Simulation summary

Compound & Symmetry & Case & experiment & Method & Remark & Result \\
\hline
NaPt4Ga2 & P42/mnm & no spin & - & r2SCAN meta-GGA & - & volume 17 Å³/atom \\
B7N6Sb & I-4m2 & - & - & SevenNet-l3i5 (machine-learned potential) & - & formation energy -0.8 eV/atom \\
rock-salt ScN & Fm$\bar{3}$m, #225 & - & - & a calculation of effective masses (r²SCAN on HSE06's structure, without spin-orbit coupling) & - & hole mass in the lightest direction 0.42 mₑ; hole mass in the heaviest direction 0.42 mₑ; holes' distance to the next band at their edge 0.00 eV; electrons' least distance to the next band, among the states near their edge 4.69 eV; holes' least distance to the next band, among the states near their edge 0.00 eV; distance from the electrons' edge to the other spin's 0.00 eV \\
MnLiSb & P4/nmm, #129 & - & - & HSE06 hybrid DFT & - & theoretical band gap 1.3 eV \\
rock-salt LiCl & Fm-3m & +1.5% biaxial strain in the (110) plane & - & DFT (PBEsol) & - & lowest optical phonon at the zone centre (negative if imaginary) 175.4 cm⁻¹ \\
Zr2RuC & P63/mmc & - & - & r2SCAN meta-GGA & - & volume 16 Å³/atom \\
RhH(211) slab & Fm$\bar{3}$m, #225 & - & - & r2SCAN meta-GGA & - & surface energy 1.4 J/m2 \\
GaAlO$_{3}$ & R3c, #161 & +1.2% equibiaxial strain in (0001) & - & DFT-LDA & - & lowest optical phonon at the zone centre (negative if imaginary) 194.6 cm⁻¹; mean electronic relative permittivity 3.772; long-wavelength refractive index (mean over directions) 1.942; birefringence (extraordinary less ordinary index) -0.042 \\
α-MoB2 & P6/mmm & at 4 GPa & MoB2 (hexagonal, P6/mmm) at ambient pressure: band gap 0 eV (metallic, no gap) & DFT (PBEsol) & - & theoretical band gap 0.0 eV \\
GeAs$_{4}$Te$_{4}$ & P$\bar{3}$m1, #164 & - & - & r²SCAN+rVV10 & - & density 6.34 g/cm³; energy above competing phases 59 meV/atom; cohesive energy 2.89 eV/atom; states at Fermi level 0.06 per eV per atom \\
α-AlH$_{3}$ & - & at a pressure of 1.5 GPa & - & DFT-LDA & - & elastic constant C33 139.5 GPa; elastic constant C44 64.44 GPa; Poisson's ratio (Hill average) 0.103; longitudinal speed of sound in a polycrystal 8.530 km/s; transverse speed of sound in a polycrystal 5.675 km/s; elastic Debye temperature 943.2 K \\
VTiC$_{2}$ & P4/mmm, #123 & - & - & DFT (PBEsol) & - & elastic constant C13 123.1 GPa; elastic constant C33 650.8 GPa; elastic constant C44 197.1 GPa; Drude plasma energy (mean over directions) 5.078 eV; Drude plasma energy (in the basal plane) 4.783 eV; Drude plasma energy (along c) 5.622 eV \\
rock-salt RbCl & Fm$\bar{3}$m, #225 & at a pressure of 0.5 GPa & RbCl (Fm-3m) at ambient pressure: volume 35.63 Å³/atom (diffraction) & DFT (PBEsol) & - & volume 34 Å³/atom \\
Tl$_{4}$BrCl$_{3}$ & Pmmm, #47 & - & - & r²SCAN+rVV10 & - & net magnetic moment 0.0 μB/atom \\
beta-Sn & - & at a pressure of 3 GPa & Sn (beta-Sn, body-centred tetragonal, I41/amd) at ambient pressure: highest zone-centre phonon 125.1 cm⁻¹ (300 K, Raman scattering) & r2SCAN meta-GGA & without LO-TO splitting & highest zone-center phonon frequency 141 cm-1 \\
InTe & - & 2D sheet & - & HSE03 & - & electron affinity 3.8 eV \\
InGaSeTe & R3m & sheet, 3 layers & - & PBE+D3(BJ) & - & cleavage energy 0.3 J/m2 \\
fcc Pt & - & - & plasma energy 5.1 eV & DFT (PBEsol) & - & density of states within about 0.2 eV of the Fermi level 1.788 states/eV per atom; mean Fermi velocity 4.374 10⁵ m/s; Drude plasma energy (mean over directions) 8.921 eV; resistivity times mean free path, ρλ (mean over directions) 3.418 10⁻¹⁶ Ω m² \\
CuAu-ordered GaInP$_{2}$ & P$\bar{4}$m2, #115 & - & - & DFT-LDA & - & volume 22 Å³/atom \\
Ta$_{3}$ZrC$_{4}$ & Pmmm, #47 & - & - & r2SCAN meta-GGA & - & formation energy -0.8 eV/atom \\
Na$_{2}$CsBSe$_{3}$ & Pmmn, #59 & - & - & r²SCAN+rVV10 & - & density 3.61 g/cm³; energy above competing phases 6 meV/atom; cohesive energy 3.50 eV/atom \\
CuLaSi & P6$_{3}$/mmc, #194 & - & - & DFT (PBEsol) & - & resistivity from phonons at 300 K (in the basal plane) 37.23 μΩ cm; resistivity from phonons at 300 K (along c) 148.4 μΩ cm; electron-phonon coupling constant λ 0.273; electrons' mean free path at 300 K 8.162 nm \\
MoSr$_{3}$O$_{6}$ & R$\bar{3}$, #148 & - & - & DFT (PBEsol) & - & density 4.83 g/cm³ \\
WSiN$_{2}$ & P3m1, #156 & - & - & PET-OMAD-S (machine-learned potential) & - & shear modulus (Hill average) 136.1 GPa; Young's modulus (Hill average) 350.1 GPa; elastic constant C11 494.4 GPa; elastic constant C12 226.7 GPa; elastic constant C13 139.0 GPa; elastic constant C33 467.4 GPa \\